Task: estimate the r²SCAN+SOC result for InGaAl₃Sb₅ in R3m, No. 160 (remark: doubtful: the gap is so narrow that the bands may be inverted).
Answer: conduction-band effective mass 0.06 m₀

Q: What does PBEsol with spin–orbit coupling give for BaAuGe₃ in I4mm, No. 107?
A: The ħω_max is 26 meV.

Q: What does DFT (r2SCAN) give for o-silicon monophosphide?
A: The E_f is -0.19 eV per atom.
In the lab, it shows a formation enthalpy of -62 kJ/mol (298 K, relative to white phosphorus).

Q: What does PET-MAD-S 1.6 (machine-learned potential) give for Pb substituting for Ti (site 4 of 4) in HfTi4NbN6 in Pm (1 in 8)?
A: The substitution energy is 7.65 eV.

Q: What does DFT-PBEsol give for Ra2YMoO6 in Fm-3m?
A: The volume is 14.9 Å3/atom.

Q: What does PET-OMat-S (machine-learned potential) give for VNi₇ in Fm3̄m, No. 225 (+3% biaxial strain in the (001) plane)?
A: The volume is 11.2 Å3/atom.

Q: What does hybrid DFT (HSE06) give for C₁₅H₁₄BrN₃O₄ in P2₁, No. 4?
A: The calculated band gap is 3.35 eV.

Task: estimate the DFT (r2SCAN) result for TiCoNiGe in I4̄m2, No. 119 (remark: metallic, and in good metals electrons carry most of the heat).
Answer: B/G ratio 2.45, compressional wave velocity 5.99 km/s, S-wave velocity VS 3.08 km/s, average sound velocity 3.45 km/s, Debye temperature 444 K and κph,min 1.3 W m-1 K-1

Q: What does r²SCAN+rVV10 give for the (001) facet of BaSrMnSe₃ in Pnma, No. 62 (top layer Sr, then Se, from the bulk band edges)?
A: The surface electron affinity (EA) is 2.61 eV.

Task: estimate the r²SCAN with HSE06 band edges result for a tantalum-on-indium antisite defect in wolframite indium orthotantalate in P2/c, No. 13 (in the growth that favours it most).
Answer: defect formation energy at mid-gap -1.68 eV

Task: estimate the DFT (r2SCAN) result for SrSm₂Al₂O₇ in I4/mmm, No. 139.
Answer: bulk modulus B 189 GPa
In experiments on it, the bulk modulus is 159.8 GPa (polycrystal, sound velocity).

Task: estimate the DFT (r2SCAN) result for Na₃AlAs₂ in Ibam, No. 72 (at 300 K).
Answer: κL ∥ a (within one 100 nm grain) 0.96 W m-1 K-1, lattice contribution to the thermal conductivity along b within one grain of size 100 nm 0.92 W m-1 K-1 and c-axis κph within one 100 nm crystallite 1.5 W m-1 K-1

Q: What does r²SCAN with spin–orbit coupling give for hole transport in SrTa₂O₃(PO₄)₂ in R3̄m, No. 166?
A: The Seebeck coefficient (1e+18 cm⁻³ doping, 300 K) is 748 μV/K, the Seebeck coefficient (1e+19 cm⁻³ doping, 300 K) is 550 μV/K, the Seebeck coefficient (1e+20 cm⁻³ doping, 300 K) is 352 μV/K and the Seebeck coefficient (1e+21 cm⁻³ doping, 300 K) is 153 μV/K.

Q: What does r²SCAN+rVV10 give for SrLaAuTe₂Se in Cmcm, No. 63?
A: The m*_DOS (electrons) is 0.66 m₀, the electron effective density of states (Nc) at 300 K is 1.4e+19 per cm³, the ΔE to next CB is 0.03 eV, the hole effective mass is 0.68 m₀, the mdh* is 0.95 m₀ and the effective valence band density of states (300 K) is 2.3e+19 per cm³.

Q: What does r²SCAN+rVV10 give for PtTe₂(0001) deposited on Bi₂O₂S(021) (remark: this method failed a lab check: work of separation)?
A: The ideal work of separation (W_sep) is 0.318 J m⁻².

Q: What does DFT (r2SCAN) give for RhAsS in P2₁3, No. 198?
A: The C11 is 338 GPa, the C12 is 63.9 GPa and the C44 is 84.0 GPa.

Q: What does r²SCAN+rVV10 give for NH₄NaSO₄·2H₂O in P2₁2₁2₁, No. 19?
A: The 2p-projected electron count per N site in the occupied bands is 4.2, the occupied N 2p band centre relative to the VBM is -6.65 eV, the 1s-projected electron count per H site in the occupied bands is 0.4, the occupied H 1s band centre relative to the VBM is -6.75 eV, the 3p-projected electron count per S site in the occupied bands is 1.2 and the occupied S 3p band centre relative to the VBM is -5.61 eV.

Task: estimate the PET-MAD-S 1.6 (machine-learned potential) result for Ta₄SnC₂Te in P6̄m2, No. 187.
Answer: min. optical phonon freq. at Γ (imag. as negative) 51.18 cm-1

Task: estimate the DFT (r2SCAN) result for KTmS2 in R-3m (remark: 4f levels left out).
Answer: convex hull distance ΔE_hull 0.0 meV per atom and volumetric mass density 4.52 g/cm3

Q: What does DFT (r2SCAN) give for Y3CrPd12 in P4/mmm?
A: The volume is 16.6 Å3/atom.

Task: estimate the DFT (r2SCAN) result for Ba₆Pd₂PtAg in R3, No. 146.
Answer: EFG Vzz (Ag) -2.31 ×10²¹ V/m² and electric field gradient asymmetry η at the silver nucleus 0.00

Task: estimate the r²SCAN+U result for Ca3YMn3O3(BO3)4 in Pm.
Answer: convex hull distance ΔE_hull 17 meV per atom and volumetric mass density 3.80 g/cm3

Task: estimate the DFT (r2SCAN) result for ZrTiAs2O in C2/m.
Answer: min. optical phonon freq. at Γ (imag. as negative) 81.70 cm-1

Q: What does DFT (r2SCAN) give for GdNiAl₂ in Cmcm, No. 63?
A: The N(EF) is 0.45 per eV per atom.

Q: What does DFT (r2SCAN) give for RbIrIO₆ in P312, No. 149?
A: The convex hull distance ΔE_hull is 62 meV per atom, the cohesive energy per atom is 3.72 eV per atom, the volumetric mass density is 5.52 g/cm3 and the ΔEf with SOC is -0.817 eV per atom.

Task: estimate the a dielectric-dependent hybrid with spin–orbit coupling result for the β-AlInₓGa₁₋ₓO₃ (x = 0.25)–β-(AlₓGa₁₋ₓ)₂O₃ (x = 0.125) heterointerface on a (001) β-Ga₂O₃ substrate (remark: this method failed a lab check: barrier for holes).
Answer: hole barrier from β-AlIn₀.₂₅Ga₀.₇₅O₃ into β-Al₀.₂₅Ga₁.₇₅O₃ -0.113 eV

Q: What does DFT (r2SCAN) give for Rh₂GeSi in P2₁/m, No. 11?
A: The elastic shear modulus is 80.7 GPa, the Young's modulus (Y) is 212 GPa, the ν is 0.31, the volumetric mass density is 8.86 g/cm3, the K is 177 GPa and the universal elastic anisotropy (AU) is 1.4.

Task: estimate the DFT (r2SCAN) result for the interface between CaBi₂ and diamond(100).
Answer: interfacial energy 4.02 J m⁻²

Q: What does hybrid DFT (HSE06) give for the (100) surface of matlockite-type BaFI in P4/nmm (4.6 Å film)?
A: The surface electron affinity (EA) is 2.01 eV.

Task: estimate the PET-OMat-S (machine-learned potential) result for CoAl4Ni2Cu in P4mm (remark: without LO-TO splitting).
Answer: highest-frequency Γ mode without LO–TO splitting 366 cm-1

Q: What does DFT (r2SCAN) give for ScFeGa₅ in P4/mmm, No. 123 (remark: metallic, and in good metals electrons carry most of the heat)?
A: The B/G ratio is 1.66, the compressional wave velocity is 5.02 km/s, the S-wave velocity VS is 2.90 km/s, the average sound velocity is 3.22 km/s, the Debye temperature is 379 K and the κph,min is 0.94 W m-1 K-1.

Q: What does r²SCAN with HSE06 band edges give for Mo on InGaAs2(110) (remark: this method failed a lab check: a barrier's change between two contacts on one III–V crystal; this method failed a lab check: a barrier's change between two nitrides or other such compounds on Si or Ge)?
A: The electron Schottky barrier is -0.174 eV and the hole Schottky barrier is 0.693 eV.